DFT results

Within r2SCAN, the (101) surface of Y4PtGa3 (Imm2) (ending in Y over Ga, Y and Pt and, on the other side, ending in Y over Ga, Y and Ga) is found to have an avg. surface energy γs of 1.37 J/m² and a mean direction-averaged surface stress (tensile positive) of 1.5 N/m.
Within PBE, C15 GdRh₂ is found to have a net magnetic moment μ of 2.33 μB per atom. Experiment gives it a saturation moment per atom of 2.343 μB (magnetisation in fields up to 50 kOe).